We ran optB86b-vdW on Lu at the Ta position (Lu_Ta) in Ba₂LaTaO₆ (R3̄, no. 148) (1 of 4 replaced) (remark: doubtful: the moment doesn't fit the electron count, so bands are partly filled on this k-mesh) and found that its calculated max. energy gap near EF is 3.480 eV and its calculated HOMO-LUMO gap is 0.000 eV. We ran HSE06 on Ba₂SnTiO₆ (Fm3̄m, no. 225) and found that its calculated max. energy gap near EF is 4.445 eV and its calculated HOMO-LUMO gap is 4.445 eV. When a neutral S vacancy (site 1 of 3) in La3CdAlS7 (P63) (24-atom cell) is calculated with DD-PBE0, the calculated max. energy gap near EF is 2.134 eV and the calculated HOMO-LUMO gap is 2.134 eV. We ran mBEEF on trisilver phosphate (Ag₃PO₄) (P1̄, no. 2) and found that its calculated max. energy gap near EF is 0.821 eV and its calculated HOMO-LUMO gap is 0.821 eV. We ran r2SCAN on Na at the Ta position (Na_Ta) (site 1 of 2) in SrTa₄O₁₁ (P6₃22, no. 182) (1 of 8 replaced) and found that its calculated max. energy gap near EF is 3.487 eV and its calculated HOMO-LUMO gap is 0.000 eV. When the neutral N vacancy (V_N) (site 2 of 4) in Si₂GeN₄ (P2₁/m, no. 11) (supercell of 28 atoms) is calculated with HSE06, the calculated max. energy gap near EF is 1.804 eV and the calculated HOMO-LUMO gap is 0.000 eV. We ran HSE06 on a neutral Ca-on-Ba antisite in Ba2Ca2As2O (I4/mmm) (35-atom cell) and found that its calculated max. energy gap near EF is 1.237 eV and its calculated HOMO-LUMO gap is 1.237 eV. When a neutral Tl-on-Na antisite defect (Tl_Na) (site 2 of 2) in Na₂TlBiI₆ (R3, no. 146) (supercell of 30 atoms) is calculated with r2SCAN, the calculated max. energy gap near EF is 2.455 eV and the calculated HOMO-LUMO gap is 2.455 eV. We ran HSE06 on a neutral S vacancy (site 6 of 6) in Zn7S6Se (R3m) (42-atom cell) and found that its calculated max. energy gap near EF is 2.585 eV and its calculated HOMO-LUMO gap is 2.585 eV. When YSc₆GaN₈ (Pmm2, no. 25) is calculated with HSE06, the calculated max. energy gap near EF is 1.200 eV and the calculated HOMO-LUMO gap is 1.200 eV. When Pb substituting for Li (site 1 of 3) in Li5ReO6 (C2/m) (1 in 20) is calculated with HSE12s, the calculated max. energy gap near EF is 1.584 eV, the calculated HOMO-LUMO gap is 1.412 eV, the net spin magnetisation per cell is 1 μ_B and the maximum local spin moment is 0.415 μ_B. We ran DSH on a neutral Al vacancy (site 1 of 2) in Ga3Al4P7 (R3) (28-atom cell) and found that its calculated max. energy gap near EF is 1.130 eV, its calculated HOMO-LUMO gap is 1.010 eV, its net spin magnetisation per cell is 2.999 μ_B and its maximum local spin moment is 0.302 μ_B. We ran r2SCAN on Ge at the Al position (Ge_Al) (site 1 of 2) in Sc₅Al₃N₈ (P2/m, no. 10) (1 of 6 replaced) and found that its calculated max. energy gap near EF is 0.910 eV and its calculated HOMO-LUMO gap is 0.000 eV. When Ag at the Sn position (Ag_Sn) in 4H-stannic sulfide (1 of 8 replaced) is calculated with HSE06+D3(BJ) (remark: doubtful), the calculated max. energy gap near EF is 0.548 eV, the net spin magnetisation per cell is 0.500 μ_B and the maximum local spin moment is 0.082 μ_B. Experiment gives undoped SnS2 (4-layer polytype, P63mc) a band gap of 2.22 eV (optical absorption). We ran r2SCAN+rVV10 on Zr₂N₂S (P3̄m1, no. 164) and found that its calculated max. energy gap near EF is 0.879 eV and its calculated HOMO-LUMO gap is 0.879 eV. Experimentally, Zr2N2S (P63/mmc) has an optical gap of 2.9 eV (film, nanostructure, 99 nm, ellipsometry). We ran HSE12s on 2H-tungsten(IV) telluride and found that its calculated max. energy gap near EF is 1.134 eV and its calculated HOMO-LUMO gap is 1.134 eV. Experiment gives WTe2 (1T' monolayer, Pmn21) a band gap of 0.06 eV (monolayer, film, ARPES). We ran MS1 on a neutral As-on-Tl antisite (next to 1 Ag, 1 As, 6 Se and 2 Tl) in AgTl2AsSe4 (P1) (32-atom cell) and found that its calculated max. energy gap near EF is 0.830 eV and its calculated HOMO-LUMO gap is 0.830 eV. We ran mBEEF on Ga2SSeTe (Cm) and found that its calculated max. energy gap near EF is 1.139 eV and its calculated HOMO-LUMO gap is 1.139 eV. When SrY₂Te₄ (Cmcm, no. 63) is calculated with CAM-B3LYP, the calculated max. energy gap near EF is 4.300 eV and the calculated HOMO-LUMO gap is 4.300 eV. When I at the Te position (I_Te) (site 3 of 3) in CdZn₃SeTe₃ (R3m, no. 160) (1 of 12 replaced) is calculated with HSE06, the calculated max. energy gap near EF is 1.753 eV and the calculated HOMO-LUMO gap is 0.000 eV. We ran HSE06 on CsCuSe₄ (P2₁2₁2₁, no. 19) and found that its calculated max. energy gap near EF is 1.474 eV and its calculated HOMO-LUMO gap is 1.474 eV. When lanthanum zirconium oxide (La₂Zr₂O₇) (Fd3̄m, no. 227) is calculated with DD-RSH-CAM, the calculated max. energy gap near EF is 6.880 eV and the calculated HOMO-LUMO gap is 6.880 eV. We ran MGGAC on H at the O position (H_O) (next to 1 Ge and 2 Si) in GeSiO₄ (Cmmm, no. 65) (1 of 16 replaced) and found that its calculated max. energy gap near EF is 3.722 eV and its calculated HOMO-LUMO gap is 0.000 eV. When B at the Si position (B_Si) in silicon ditelluride (SiTe₂) (C2/c, no. 15) (1 of 12 replaced) is calculated with r2SCAN+D3(BJ), the calculated max. energy gap near EF is 0.276 eV and the calculated HOMO-LUMO gap is 0.000 eV. We ran HSE06 on Sb at the Sn position (Sb_Sn) (site 2 of 2) in Sr₉Sn₃O₂ (P3̄m1, no. 164) (1 of 6 replaced) and found that its calculated max. energy gap near EF is 0.278 eV and its calculated HOMO-LUMO gap is 0.000 eV. We ran HSE06 on Pb₂SSe (Pm, no. 6) and found that its calculated max. energy gap near EF is 0.642 eV and its calculated HOMO-LUMO gap is 0.642 eV. Experiment gives PbS0.5Se0.5 (alloy, Fm-3m) a band gap of 0.33 eV (300 K). We ran HSE06 on YSc₂Ga₃N₆ (C2/m, no. 12) and found that its calculated max. energy gap near EF is 2.591 eV and its calculated HOMO-LUMO gap is 2.591 eV. We ran HSE06 on ZnIn3AsTe4 (P1) and found that its calculated max. energy gap near EF is 1.491 eV and its calculated HOMO-LUMO gap is 1.491 eV. We ran HSE06 on B at the Si position (B_Si) in γ-YPS (P2₁/c, no. 14) (1 of 8 replaced) and found that its calculated max. energy gap near EF is 4.141 eV, its calculated HOMO-LUMO gap is 2.191 eV, its net spin magnetisation per cell is 1 μ_B and its maximum local spin moment is 0.530 μ_B. We ran r2SCAN on Pb at the Lu position (Pb_Lu) in LiLuC₂O₆ (R3̄, no. 148) (1 of 4 replaced) and found that its calculated max. energy gap near EF is 4.181 eV and its calculated HOMO-LUMO gap is 0.242 eV. We ran r2SCAN+rVV10 on a neutral Ta vacancy in TaPO5 (P4/nmm) (28-atom cell) and found that its calculated max. energy gap near EF is 2.650 eV and its calculated HOMO-LUMO gap is 0.000 eV. We ran PBEsol on a neutral Te-on-Hg antisite defect (Te_Hg) in KNaHgTe₂ (I4̄m2, no. 119) (supercell of 25 atoms) and found that its calculated max. energy gap near EF is 0.722 eV and its calculated HOMO-LUMO gap is 0.722 eV.